First-principles data

| Formula | Symmetry | Case | Method | Ce(III) luminescence Stokes shift (est.) [eV] | Estimated PL linewidth of each Ce(III) doublet component at T = 300 K [meV] |
|---|---|---|---|---|---|
| Li4Sr3Si2N6 | C2/m | site: Sr1 | an estimate of Ce³⁺'s light (PBEsol ΔSCF and a learned potential's force constants) | 0.17 | 171 |
| Ba2N8Si5 | Pmn2_1 | - | an estimate of Ce³⁺'s light (PBEsol ΔSCF and a learned potential's force constants) | 0.21 | 193 |